compound  space group  case  lab value  method  remark  result
PbSnO2  Imma  sheet, 1 layer  -  PBE0@PBE  -  surface electron affinity (EA) 1.60 eV
Ca2CoTaO6  C2/m  no spin  -  r²SCAN+U  -  computed min. direct gap 2.58 eV
NaTl-type LiZn  Fd-3m  -  volume 15.14 Å³/atom (diffraction)  LDA  -  atomic volume 13.2 Å³/atom
L12 HfAl3  Pm-3m  -  -  PBEsol  doubtful  N(E) within ~0.2 eV of EF 0.457 states/eV per atom; avg. Fermi velocity vF 7.648 10⁵ m/s
non-modulated tetragonal Ni₂FeGa  -  double counting: fixed, kelvin: 600  -  PBEsol+DMFT at 600 K with a fixed double counting, paramagnetic  -  DMFT gap in the paramagnetic phase 0.0 eV; max. long-lived local moment mz (DMFT, PM phase) 2.4 μB; max. local √⟨m_z²⟩ (DMFT) 2.66 μB
orthorhombic KNaPtH₄  Pmmm, #47  -  -  HSE06  -  atomic volume 15.5 Å³/atom
rock-salt TaC  -  ε_biax = +1.6% in the (001) plane  -  r2SCAN  -  lowest optical phonon frequency at Γ (imaginary shown as negative) 485.6 cm^-1
trigonal TiRu₃Ta₂  P3̄m1, #164  -  -  PBEsol  -  formation enthalpy -0.44 eV/atom